In the laboratory, PbGaBO4 (Pnma, Z = 4, X-ray diffraction) shows a cell volume of 340 Å³.